Simulation summary

Crystal, Space group, Case, Functional, Volume [Å³ per atom], experiment
lithium pyrosilicate, P4̄2₁m, -, DFT-r2SCAN, 9.5, volume = 9.68 Å³/atom (diffraction)
LaZnBi₂ intermetallic, I4/mmm, -, r²SCAN+rVV10, 27.7, -
tetragonal tungsten trioxide, P4/nmm, -, DFT-HSE06, 13.9, volume = 13.83 Å³/atom (diffraction)
Ir6InSn2B3, Pmma, -, DFT-r2SCAN, 14.2, -
Ta₂MnAl₃ intermetallic, R3̄m, -, DFT-r2SCAN, 15.2, -
Ca₂V₃O₈ (calcium vanadium oxide), C2/m, -, DFT-HSE06, 12.0, -
Ba₂ScO₃F, P4/nmm, under uniaxial strain of -2.4% in the [001] direction, PET-OMat-S (machine-learned potential), 17.2, -
GeSiCSn, Cc, pressurized to 5 GPa, DFT-PBEsol, 17.0, -